Q: What does RPA@r²SCAN give for Hf<sub>2</sub>N<sub>2</sub>Se in P6<sub>3</sub>/mmc?
A: The formation enthalpy is -1.77 eV/atom.

Q: What does r²SCAN+rVV10 give for hemimorphite (Zn<sub>4</sub>Si<sub>2</sub>O<sub>7</sub>(OH)<sub>2</sub>·H<sub>2</sub>O)?
A: The formation enthalpy is -1.90 eV/atom.
In the lab, Zn4Si2O7(OH)2·H2O (Imm2) shows a formation enthalpy of -3865 kJ/mol for Zn4Si2H4O10 (298.15 K, melt solution calorimetry).

Task: estimate the B3LYP result for alpha-zirconium monosilicide.
Answer: formation enthalpy -0.81 eV/atom
In the lab, it shows a formation enthalpy of -37 kcal/mol (FeB type, 298 K).

Q: What does HSE06+D3 give for thionyl fluoride in Cm?
A: The formation enthalpy is -1.58 eV/atom.

Task: estimate the DFT-r2SCAN result for Ba<sub>2</sub>Pt<sub>4</sub>Sb<sub>3</sub>As in P-4m2.
Answer: formation enthalpy -0.88 eV/atom

Q: What does DFT-r2SCAN give for SrCuBr<sub>4</sub> in I4/mcm?
A: The formation enthalpy is -1.49 eV/atom.

Task: estimate the r²SCAN+rVV10 result for Ba5SeS4 in Immm.
Answer: formation enthalpy -2.43 eV/atom

Task: estimate the DFT-r2SCAN result for Li2In2GeS6 in Cc.
Answer: formation enthalpy -0.93 eV/atom